Calculated properties

With GW (G0W0@PBE), we obtain for CdZnSe2 (space group P-4m2) a calculated band gap of 1.57 eV. In the lab, CdZnSe2 (alloy, F-43m) shows a band gap of 2.1 eV (experimental value quoted from Adachi's 2009 compilation). Calculations on niobium cobalt silicide (NbCo$_{2}$Si$_{2}$) (space group I4/mmm) with r2SCAN yield a calculated band gap of 0.00 eV. Calculations on cesium nickel antimonide (Cs$_{2}$Ni$_{3}$Sb$_{4}$) (space group Cmcm) with HSE06 yield a calculated band gap of 0.00 eV. Calculations on stannite-type copper zinc silicon sulfide with HSE06 yield a calculated band gap of 2.55 eV. Experimentally, Cu2ZnSiS4 (α, orthorhombic) has a band gap of 3.04 eV. With PBEsol, we obtain for Ga$_{3}$B$_{2}$As$_{5}$ (space group R3m) a calculated band gap of 0.00 eV. Calculations on wurtzite InN (space group P63mc) (+1% uniaxial strain along [0001]) with HSE06 yield a calculated band gap of 0.67 eV. Experimentally, unstrained InN (P63mc) has a band gap of 0.7 eV (300 K, direct). With HSE06, we obtain for an ultrathin sheet of C (carbon) a calculated band gap of 0.00 eV. With r2SCAN, we obtain for the Zr-Ni compound Zr$_{2}$Ni$_{7}$ (space group C2/m) a calculated band gap of 0.00 eV. Calculations on wurtzite BP (space group P63mc) (+0.8% biaxial strain in the (11-20) plane) with GW (G0W0@PBE) yield a calculated band gap of 1.65 eV. Measurements on unstrained BP (F-43m) find a band gap of 2.0 eV (300 K). Calculations on WPb2 (space group P6222) (on the lattice of WSn2) with LAK yield a calculated band gap of 0.00 eV. Calculations on Ag6STeI2 (space group C2) with HSE06@PBE yield a calculated band gap of 1.28 eV. Calculations on KLaS2 (space group R-3m) with HSE06 yield a calculated band gap of 3.49 eV. When KLaS2 (R-3m) is measured, the band gap is 3.82 eV (doped, band edge in photoluminescence excitation). Calculations on GaBP$_{2}$ (space group R3m) (+3.6% shear strain between [0001] and [1-100]) with HSE06@PBE yield a calculated band gap of 0.86 eV. With PBE+rVV10L, we obtain for Janus SnSSe (space group P3m1) a calculated band gap of 0.73 eV. In experiments on SnSSe (alloy, P-3m1), the band gap is 1.59 eV (nanostructure, diffuse reflectance). Calculations on Ac$_{2}$SeS$_{2}$ (space group Pnma) with r²SCAN+D4 yield a calculated band gap of 1.40 eV. With DD-r²SCANH with spin-orbit coupling, we obtain for hexagonal YGaO3 (space group P63cm) a calculated band gap of 5.88 eV. Calculations on copper magnesium nitride (CuMgN) (space group I4/mmm) with HSE06 yield a calculated band gap of 1.54 eV. Calculations on Li3Ir2Pd (space group P-6m2) with r2SCAN yield a calculated band gap of 0.00 eV. Calculations on vanadium rhenium oxide (VReO$_{6}$) (space group C2) with HSE06 yield a calculated band gap of 2.99 eV. With HSE06, we obtain for antifluorite beryllium carbide (-0.8% uniaxial strain along [111]) a calculated band gap of 1.91 eV. With r2SCAN, we obtain for the (0 0 1) facet of Co-Cu compound CoCu$_{5}$ (space group P2/m) (6.2 Å film) a calculated band gap of 0.00 eV. Calculations on RhIrI4Cl2 (space group C2) with r²SCAN+rVV10 yield a calculated band gap of 1.16 eV. With DD-r²SCANH with spin-orbit coupling, we obtain for the Cs-Ca-Bi compound CsCaBi (space group P4/nmm) a calculated band gap of 1.70 eV. Calculations on L10 PtZn (at 5 GPa) with PBEsol+SOC yield a calculated band gap of 0.00 eV. Calculations on an ultrathin sheet of tungsten molybdenum selenide (WMoSe$_{4}$) with HSE06@PBE yield a calculated band gap of 2.08 eV. With evGW0, we obtain for Mg3Sb2 (space group P-3m1) a calculated band gap of 0.78 eV. Experimentally, Mg3Sb2 (P-3m1) has a band gap of 0.82 eV (hexagonal). With PBE0, we obtain for rocksalt lithium iodide (+2% uniaxial strain along [001]) a calculated band gap of 5.94 eV. In the lab, unstrained LiI (rock salt, Fm-3m) shows a band gap of 6.1 eV (mostly low-temperature values). With HSE06, we obtain for BiI (bismuth monoiodide) (space group P2$_{1}$/m) a calculated band gap of 1.47 eV. Experimentally, BiI (C2/m) has a band gap of 0.17 eV (roughly, a direct gap, at 80 K, by angle-resolved photoemission, on a single crystal). With LAK, we obtain for ZrSiTe (space group P4/nmm) a calculated band gap of 0.00 eV. Calculations on barium zinc silicide (BaZn$_{2}$Si$_{2}$) (space group I4/mmm) (on the lattice of BaMg2Si2) with optB88-vdW yield a calculated band gap of 0.00 eV. Calculations on Ba$_{3}$In$_{2}$O$_{5}$Cl$_{2}$ (space group I4/mmm) (start: r²SCAN) with GW (G0W0@r²SCAN) yield a calculated band gap of 3.35 eV. Calculations on ZnSnO3 (space group C2/m) with r2SCAN yield a calculated band gap of 1.50 eV. Measurements on ZnSnO3 (phase not stated) find a band gap of 3.5 eV (1e+20 carriers per cm³).